Computed values

compound; symmetry; expt.; functional; result
InMg₈Pt₂; C2/m, #12; -; r2SCAN; "energy above hull 20 meV/atom; cohesive energy 2.96 eV/atom; states at Fermi level 0.31 per eV per atom; unenhanced Sommerfeld coefficient 8.1 mJ/(mol K²); density 5.33 g/cm³; formation energy with spin-orbit coupling -0.453 eV/atom"
Hf₄MnPd₁₅; P4/mmm, #123; -; r2SCAN; "energy above hull 0.0 meV/atom; cohesive energy 5.30 eV/atom; states at Fermi level 0.16 per eV per atom; unenhanced Sommerfeld coefficient 7.4 mJ/(mol K²); density 12.57 g/cm³; formation energy with spin-orbit coupling -0.793 eV/atom"
TcTeS; F-43m; -; r2SCAN; "energy above hull 0.0 meV/atom; cohesive energy 4.42 eV/atom; states at Fermi level 0.03 per eV per atom; unenhanced Sommerfeld coefficient 0.18 mJ/(mol K²); density 6.58 g/cm³; formation energy with spin-orbit coupling -0.587 eV/atom"
Au₆In₂La; Immm, #71; -; r2SCAN; "energy above hull 109 meV/atom; cohesive energy 3.65 eV/atom; states at Fermi level 0.33 per eV per atom; unenhanced Sommerfeld coefficient 7.02 mJ/(mol K²); density 12.94 g/cm³; formation energy with spin-orbit coupling -0.403 eV/atom"
SFMO (Sr2FeMoO6); C2/m, #12; "Sr2FeMoO6 (I4/mmm): Sommerfeld coefficient = 11.5 mJ/(mol K²) (roughly, from 0.45 to 3 K, from the heat capacity, on a polycrystal); Sr2FeMoO6 (double perovskite, P4/mmm): density = 5714 kg/m³"; r²SCAN+U; "energy above hull 6 meV/atom; states at Fermi level 0.10 per eV per atom; unenhanced Sommerfeld coefficient 2.5 mJ/(mol K²); density 5.71 g/cm³"
NbTaW; C2/m, #12; -; r2SCAN; "energy above hull 19 meV/atom; cohesive energy 7.50 eV/atom; states at Fermi level 0.93 per eV per atom; unenhanced Sommerfeld coefficient 6.60 mJ/(mol K²); density 14.72 g/cm³; formation energy with spin-orbit coupling -0.046 eV/atom"
La2CoSi3; Fmmm; -; r2SCAN; "energy above hull 11 meV/atom; cohesive energy 5.16 eV/atom; states at Fermi level 0.44 per eV per atom; unenhanced Sommerfeld coefficient 6.18 mJ/(mol K²); density 5.47 g/cm³"
Ca₅MgPd₆; Immm, #71; -; r2SCAN; "energy above hull 36 meV/atom; cohesive energy 3.70 eV/atom; states at Fermi level 0.36 per eV per atom; unenhanced Sommerfeld coefficient 10.1 mJ/(mol K²); density 5.82 g/cm³"
Eu₃GaP₃; Cmce, #64; -; r²SCAN+rVV10; "energy above hull 0.0 meV/atom; cohesive energy 4.22 eV/atom; states at Fermi level 0.40 per eV per atom; unenhanced Sommerfeld coefficient 6.58 mJ/(mol K²); density 6.05 g/cm³"
Cl₆NaO₂Os₂; Immm, #71; -; r²SCAN+rVV10; "energy above hull 0.0 meV/atom; cohesive energy 4.00 eV/atom; states at Fermi level 0.27 per eV per atom; unenhanced Sommerfeld coefficient 6.9 mJ/(mol K²); density 4.91 g/cm³; formation energy with spin-orbit coupling -1.108 eV/atom"
La₄Mg₇Sn₆; C2/m, #12; -; r2SCAN; "energy above hull 0.0 meV/atom; cohesive energy 3.40 eV/atom; states at Fermi level 0.39 per eV per atom; unenhanced Sommerfeld coefficient 15.8 mJ/(mol K²); density 5.09 g/cm³; formation energy with spin-orbit coupling -0.625 eV/atom"
Nb₁₂Pd₃Ta; Pmmm, #47; -; r2SCAN; "energy above hull 23 meV/atom; cohesive energy 6.22 eV/atom; states at Fermi level 1.05 per eV per atom; unenhanced Sommerfeld coefficient 39.4 mJ/(mol K²); density 9.52 g/cm³; formation energy with spin-orbit coupling -0.131 eV/atom"
Cu₄Zr₃; I4/mmm, #139; -; r2SCAN; "energy above hull 54 meV/atom; cohesive energy 4.79 eV/atom; states at Fermi level 0.38 per eV per atom; unenhanced Sommerfeld coefficient 6.30 mJ/(mol K²); density 7.61 g/cm³"
Al₂Au₅; C2/c, #15; Al2Au5 (orthorhombic): density = 14.9 g/cm³; r2SCAN; "energy above hull 14 meV/atom; cohesive energy 3.74 eV/atom; states at Fermi level 0.25 per eV per atom; unenhanced Sommerfeld coefficient 4.20 mJ/(mol K²); density 14.32 g/cm³; formation energy with spin-orbit coupling -0.283 eV/atom"
B₂Dy₃Ni₇; P6₃/mmc, #194; -; r2SCAN; "energy above hull 0.0 meV/atom; states at Fermi level 0.47 per eV per atom; unenhanced Sommerfeld coefficient 13.2 mJ/(mol K²); density 9.83 g/cm³"
PdPtSn; P6₃/mmc, #194; -; r2SCAN; "energy above hull 43 meV/atom; cohesive energy 4.83 eV/atom; states at Fermi level 0.42 per eV per atom; unenhanced Sommerfeld coefficient 2.97 mJ/(mol K²); density 13.65 g/cm³; formation energy with spin-orbit coupling -0.449 eV/atom"